- BaCdV2O7 (barium cadmium vanadium oxide) in Pnma, orthorhombic: r2SCAN average Bader volume per Ba atom 24.1 Å3, average Bader volume per Cd atom 15.2 Å3, average Bader volume per V atom 7.5 Å3, average Bader volume per O atom 15.6 Å3
- non-crystalline Se0.36Si0.35Ge0.29: r2SCAN with HSE06's shift (remark: a learned potential made the glass; this method failed a lab check: Tauc gap, between like materials) calculated Tauc bandgap Eg 1.178 eV
- Ta2W2Ag in I4/mmm, on the lattice of Ta2W2Ru: MACE-MPA-0 (machine-learned potential) wavenumber of the lowest-lying optical phonon at the Brillouin zone centre (negative if imaginary) 93.93 cm⁻¹
- CsLiThTe3 (cesium lithium thorium telluride) in Cmcm, orthorhombic: r2SCAN+rVV10 shifted to the HSE06 gap calculated absorption onset relative to the band gap 0.17 eV, photon energy at which the direct absorption coefficient reaches 10 μm⁻¹ 2.78 eV, 589 nm absorption coefficient due to k-conserving transitions 0.00 per μm, maximum theoretical PV efficiency for a 0.5-micrometer-thick absorber (direct absorption only) 11.9 %
- Na2MgZrSeS3 in Pm, monoclinic: PET-MAD-S 1.6 (machine-learned potential) formation enthalpy -1.7 eV atom⁻¹
- Ti2Pd5Cu in I4/mmm: r2SCAN modulus of the copper nuclear quadrupole coupling e²Qq/h 19.1 MHz, highest NQR transition frequency for Cu 9.55 MHz
- MoCo8 intermetallic in I4/mmm, tetragonal: PET-OMat-S (machine-learned potential) (remark: without LO-TO splitting) maximum zone-center phonon frequency (no LO-TO splitting) 259 cm⁻¹
- Zn6ZrO8 (zinc zirconium oxide) in Fm-3m, cubic: PBEsol wavenumber of the lowest-lying optical phonon at the Brillouin zone centre (negative if imaginary) 40.12 cm⁻¹, optical anisotropy Δn (ne − no) 0.000
- AgZnFeF6 (silver zinc iron fluoride) in P-31c, trigonal: r2SCAN+U shifted to the HSE06 gap photon energy at which the direct absorption coefficient reaches 1 μm⁻¹ 3.33 eV, calculated absorption onset relative to the band gap 0.01 eV, photon energy at which the direct absorption coefficient reaches 10 μm⁻¹ 3.39 eV, 589 nm absorption coefficient due to k-conserving transitions 0.00 per μm, maximum theoretical PV efficiency for a 0.5-micrometer-thick absorber (direct absorption only) 1.5 %
- CaV4O4(PO4)4 in P-1, triclinic: r2SCAN+U main component Vzz of the EFG tensor at Ca -4.89 ×10²¹ V/m², EFG asymmetry parameter η at the Ca site 0.72, modulus of the calcium nuclear quadrupole coupling e²Qq/h 4.82 MHz, highest NQR transition frequency for Ca 0.976 MHz
- Na3TaF8 in C2/c, +1% biaxial strain in the (100) plane: PET-OMat-S+D3(BJ) (machine-learned potential) cell volume per atom 13 Å³/atom; vs observed: unstrained Na3TaF8 (C2/c): volume 12.28 Å³/atom (153 K, diffraction)
- Sr2Zn5Al3 intermetallic in P-4m2, tetragonal: r2SCAN free-carrier plasma energy without interband screening 5.27 eV, minimum unscreened ħω_p over polarizations 4.55 eV, energy of the lowest plasmon mode 11.82 eV, −ε′/ε″ (633 nm) 0.30, solar absorptance of an opaque sample 34 %, visible light transmittance of a 10 nm film 24 %
- C3H8N10O4 in P-1, triclinic: r2SCAN+rVV10 elastic stiffness constant C11 27.3 GPa, elastic stiffness constant C12 8.8 GPa, elastic stiffness constant C13 15.1 GPa, elastic stiffness constant C22 50.4 GPa, elastic stiffness constant C23 16.0 GPa, elastic stiffness constant C33 29.6 GPa
- TiNbIr2 intermetallic in P4/mmm, tetragonal, (102)-oriented surface, top layer Ir, then TiNb: r2SCAN vacuum work function 4.3 eV
- Cu2Be3Te4 (copper beryllium telluride) in P-4m2, tetragonal, (201)-oriented surface: r2SCAN+rVV10 (remark: perhaps lowered by a distortion) specific surface energy 0.4 J/m²
- CsGa7 intermetallic in R-3m, rhombohedral: r2SCAN formation enthalpy -0.2 eV atom⁻¹